Calculated properties

According to r²SCAN, orthorhombic Rb2TlSn3F9 (Amm2, #38) has a crystal density of 4.55 g/cm³ and a cohesive energy (E_coh) of 3.93 eV per atom.
At the r²SCAN level, hexagonal BaMo3Bi3 (P63/m, #176) shows a formation energy from the elements of -0.2 eV per atom.
At the PBE level, EuW2B6 (Immm) shows a magnetization M of 0.7 μB per atom.
At the r²SCAN level, monoclinic Hg5Cl4 (C2/m, #12) shows an average volume per atom of 28 Å^3/atom.
At the r²SCAN level, orthorhombic ZrCu2Be3 (Cmmm, #65) shows a magnetization M of 0.0 μB per atom.
According to r²SCAN, cubic ScHfOs2 (Fm-3m, #225) has a magnetization M of 0.0 μB per atom.
According to r²SCAN+rVV10, tetragonal MoOBr3 (P42nm, #102) has a max. AM spin splitting of 0.06 eV, a mean altermagnetic band splitting of 0.014 eV and an energy by which the lowest altermagnetic ordering is favored over its best non-AM competitor of 1.4 meV per magnetic atom.
According to HSE06@PBE, trigonal Si6SnC5 (P31m, #157) has a theoretical electronic band gap of 1.5 eV.
At the optB88-vdW level, tetragonal SbBN2 (P-4m2, #115) (lattice parameters set to AlBN2 values) shows a density of electronic states g(E) within roughly 0.2 eV on either side of the Fermi level of 0.385 states/eV per atom and an average electron speed at the Fermi level of 3.802 10⁵ m/s.
At the PBEsol level, calcite CaCO3 shows an elastic tensor component C44 of 34.71 GPa, a ν (Hill average) of 0.323, a polycrystalline longitudinal sound velocity of 6.764 km/s, a S-wave velocity of the polycrystalline material of 3.458 km/s and an elastic-constant Debye temperature T_D of 501.1 K. When it is measured, the C44 is 34.2 GPa (calcite, single crystal, 298 K), the Poisson's ratio is 0.31 (calcite), the longitudinal speed of sound is 6.64 km/s (calcite, isotropic polycrystal average), the transverse speed of sound is 3.435 km/s (295 K, Voigt-Reuss-Hill average of measured elastic constants) and the Debye temperature is 498.6 K (calcite, single crystal, 298 K, from elastic constants, Hill average from single-crystal elastic constants, ultrasonic pulse).
At the r²SCAN+U level, hexagonal CsBiCoO4 (P63, #173) shows a max. atomic moment of 2.43 Bohr magnetons, a J_s of 0.00 T and a magnetic energy difference ΔE = E_other − E_FM (lowest-energy other order) of -8.1 meV per magnetic atom.
According to r²SCAN, cubic K4Al3Si3O12Br (P-43n, #218) has a crystal density of 2.44 g/cm³, an energy relative to competing phases of 3 meV atom⁻¹ and a cohesive energy (E_coh) of 5.70 eV per atom.
At the HSEsol level, cubic Rb2NaSbBr6 (Fm-3m, #225) shows an average volume per atom of 35 Å^3/atom.
At the r²SCAN level, chalcopyrite AgAlSe2 shows an electronic contribution to the dielectric constant from r2SCAN of 6.11.
At the HSE06 level, orthorhombic NaAuO2 (Cmcm, #63) shows a theoretical smallest direct band-gap energy E_g,dir of 3.37 eV.
According to r²SCAN, from the optical spectrum, Th3Ru (I-42m) has an intraband plasma frequency of 2.38 eV.